Calculated properties

We ran r2SCAN on Rh2NiV (R-3m, No. 166) and found that its field gradient Vzz (Ni) is 1.18 ×10²¹ V/m², its field gradient's asymmetry (Ni) is 0.14, its quadrupole coupling size (Ni) is 4.63 MHz, its highest NQR line (Ni) is 2.32 MHz, its field gradient Vzz (Rh) is 2.09 ×10²¹ V/m² and its field gradient's asymmetry (Rh) is 0.27.

We ran r2SCAN on HgCsF4 (C2/c, No. 15) and found that its hole mass (along c) is 4.2 m_e and its hole mass (along b) is 5.7 m_e.

When GaNiNa2F7 (Imma, No. 74) is calculated with r²SCAN+U, the shear modulus is 38.1 GPa, the Young's modulus is 96.7 GPa, the Poisson ratio is 0.27, the density is 3.79 g/cm³, the hydrostatic bulk modulus is 69.0 GPa and the universal anisotropy index is 0.16.

We ran r2SCAN on the a-Ga0.6La0.4O1.5/4H-SiC heterojunction (remark: a learned potential made the glass) and found that its insulator density is 5.375 g/cm³ and its insulator's optical permittivity is 3.590.

When the O_S-V_Mo complex in molybdenite (moly disulfide) (P6_3/mmc, No. 194) is calculated with HSE06 (remark: O_S–v_Mo(-3) may not be converged; at or just beyond a band edge in HSE06), the transition level above valence band (-2/-3) is 1.44 eV and the transition level below conduction band (-2/-3) is -0.01 eV.

We ran HSE06 with spin–orbit coupling on chalcopyrite zinc germanium diarsenide and found that its undoped conductivity over relaxation time (600 K) is 0.00021 ×10¹⁸ per Ω m s and its undoped conductivity over relaxation time (900 K) is 0.0099 ×10¹⁸ per Ω m s.

We ran r2SCAN on SnZn2SrGe (I4mm, No. 107) and found that its mean interband ε2 from 800 to 2500 nm is 17.

We ran PET-OMat-S (machine-learned potential) on PdNi2Al (P4/mmm) and found that its bulk modulus is 179 GPa.

We ran HSE06 on the (001) surface plane of TaCrCa2O6 (P2_1/c, No. 14) (terminated by Ca2O2 over 2 O, from the bulk band edges) and found that its surface electron affinity is 0.4 eV.

We ran r2SCAN on GaPdV6 (Pm-3, No. 200) and found that its largest spin moment within a sphere is 0.84 μB.

When Cu2Fe3Ni3 (Cmmm, No. 65) is calculated with PBEsol (remark: doubtful: the cell and its end members may not have kept one structure), the energy of mixing from Ni3Cu5 and Ni3Fe5 in the Cmmm structure is 33.23 meV/atom.

When BaPd4Pt (Cmmm) is calculated with r2SCAN, the elastic constant (C11) is 151 GPa, the elastic constant (C12) is 90.2 GPa, the elastic constant (C13) is 90.1 GPa, the elastic constant (C22) is 178 GPa, the elastic constant (C23) is 100 GPa and the elastic constant (C33) is 219 GPa.

When the (11-20) surface of Ta2V3Si (P63/mmc) (ending in half a plane of V over Ta2VSi) is calculated with r2SCAN, the outer atoms move out from slab middle (V) is -0.14 Å.

When KO (dipotassium peroxide) (P6_3/mmc, No. 194) is calculated with PBEsol, the volume is 18 Å³ per atom. As measured, KO (Cmce) has a volume of 19.10 Å³/atom (diffraction).

We ran r²SCAN+rVV10 on PaFr2Br6 (Fm-3m, No. 225) and found that its mean Bader charge (Fr) is 0.87 e, its mean Bader charge (Pa) is 2.29 e and its mean Bader charge (Br) is -0.67 e.

When Tb2MgGe2 (P4/mbm) is calculated with r2SCAN, the colour CIELAB (L*) is 75, the colour CIELAB (a*) is -1, the colour CIELAB (b*) is 1 and the colour CIELAB (C*) is 2.

When Sr2P2O7 (distrontium diphosphate) (Pnma, No. 62) is calculated with r2SCAN, the strongest Raman line is 1062 cm-1, the strongest Raman line percent of area is 25, the strongest Raman line efficiency is 35 ×10⁻⁹ per cm per sr, the total Raman efficiency is 140 ×10⁻⁹ per cm per sr and the mean electronic permittivity is 2.57.

When PuCdKBr6 (P-31c, No. 163) is calculated with r²SCAN+U, the volume is 37 Å³ per atom.

When MoWTe4 (P-6m2, No. 187) is calculated with r2SCAN, the volume is 27 Å³ per atom.

When RhAg2F5 (Cmcm, No. 63) is calculated with r2SCAN, the electron density of states mass is 1.6 m_e, the effective density of conduction states at 300 K is 5.1e+19 per cm³, the distance to the next conduction band is 0.00 eV, the hole mass is 7.0 m_e, the hole density of states mass is 21 m_e and the effective density of valence states at 300 K is 2.4e+21 per cm³.

We ran PET-OMat-S (machine-learned potential) on PtPdTi6 (Pm-3, No. 200) (+2.25% biaxial strain in the (110) plane) and found that its lowest optical phonon at the zone centre (negative if imaginary) is 115.7 cm⁻¹.

We ran r2SCAN on Pt2ZrMgSr (I-4m2, No. 119) and found that its permittivity at 633 nm (ε1) is 0.23 and its permittivity at 633 nm (ε2) is 15.

We ran r2SCAN on AgNa3O2 (Ibam, No. 72) and found that its energy above hull is 0.0 meV/atom, its cohesive energy is 3.13 eV/atom and its density is 4.00 g/cm³.

We ran r2SCAN on SnRb2Ge3O9 (P6_3/m, No. 176) and found that its field gradient Vzz (Ge) is 8.63 ×10²¹ V/m², its field gradient's asymmetry (Ge) is 0.87, its quadrupole coupling size (Ge) is 40.9 MHz and its highest NQR line (Ge) is 6.38 MHz.

When WNa4O5 (P-1, No. 2) is calculated with r2SCAN, the shear modulus is 48 GPa and the Young's modulus is 116 GPa.

When LaAu4Ge (Cmcm) is calculated with r2SCAN, the plasma frequency is 4.04 eV, the rms Fermi velocity is 6.46 ×10⁵ m/s, the resistivity times mean free path is 20.5 ×10⁻¹⁶ Ω m², the lowest plasma frequency is 2.91 eV, the highest plasma frequency is 4.68 eV and the resistivity times mean free path along best axis is 15.7 ×10⁻¹⁶ Ω m².

We ran r2SCAN on spinel mercury chromium selenide and found that its sizes of spin moments (with spin-orbit coupling, Cr) is 2.95 μB and its net spin moment (with spin-orbit coupling) is 5.99 μB per formula unit.

When SnGaPt6 (I-42m, No. 121) is calculated with r2SCAN, the mean Bader basin volume (Pt) is 16.9 Å³, the mean Bader basin volume (Ga) is 10.8 Å³ and the mean Bader basin volume (Sn) is 12.9 Å³.

When ZnMg2N2 (I4/mmm, No. 139) is calculated with HSEsol, the volume is 16 Å³ per atom.

When the C_Al-F_O complex in α-aluminum(III) oxide (R-3c, No. 167) is calculated with HSE06 (remark: C_Al–F_O(-3) has rearranged away from the named sites; C_Al–F_O can rearrange into a lower defect), the net spin moment (charge -3) is 1 μB.

We ran r²SCAN+rVV10 on Mg3K2Te4 (Cm, No. 8) and found that its bulk modulus is 18 GPa.

We ran HSE06 with spin–orbit coupling on free carriers (electrons) in LaYO3 (lanthanum yttriate) (Imma, No. 74) and found that its Seebeck coefficient at 600 K (doping 1e+18 per cm³) is -558 μV/K, its Seebeck coefficient at 600 K (doping 1e+19 per cm³) is -361 μV/K, its Seebeck coefficient at 600 K (doping 1e+20 per cm³) is -178 μV/K and its Seebeck coefficient at 600 K (doping 1e+21 per cm³) is -71 μV/K.